triclinic BaZnW2Te6 (P-1, no. 2); DFT (r2SCAN); V/N 33 A^3/atom
hexagonal MoO3 (P63, no. 173); DFT (r2SCAN); V/N 12 A^3/atom; vs expt.: MoO3 (Pnma): volume = 12.69 Å³/atom (diffraction)
monoclinic TlGa2NpBr6 (P21/c, no. 14); r²SCAN+U; V/N 35 A^3/atom
trigonal AcO (P-3m1, no. 164); r²SCAN+rVV10; V/N 22 A^3/atom
hexagonal Ca3Mg12Rh4 (P63/mmc, no. 194); DFT (r2SCAN); V/N 21 A^3/atom
monoclinic Be2Si2AsP3 (C2, no. 5); r²SCANh; V/N 17 A^3/atom
YMg6Hf (Cmmm); DFT (r2SCAN); V/N 23 A^3/atom
rhombohedral AgYPo2 (R-3m, no. 166); PET-MAD-S 1.6 (machine-learned potential); V/N 32 A^3/atom
Cu2Sc3AlO8 (R-3m); DFT-PBEsol; V/N 11 A^3/atom
orthorhombic RbAg2PSe4 (I222, no. 23); r²SCAN+rVV10; V/N 26 A^3/atom
Ca2Zn5Ge (Cmcm); DFT (r2SCAN); V/N 19 A^3/atom
orthorhombic Sr2CaF6 (Immm, no. 71); DFT-PBEsol; V/N 15 A^3/atom
cubic HfTaMn2 (Fm-3m, no. 225); DFT-PBEsol; V/N 14 A^3/atom
hexagonal Hf3Zr3FeBi2 (P-62m, no. 189); DFT (r2SCAN); V/N 22 A^3/atom
cubic Mg3MnNi2 (Fd-3m, no. 227); DFT (r2SCAN); V/N 16 A^3/atom
Cd31SnSe24S8 (Cm); HSEsol; V/N 27 A^3/atom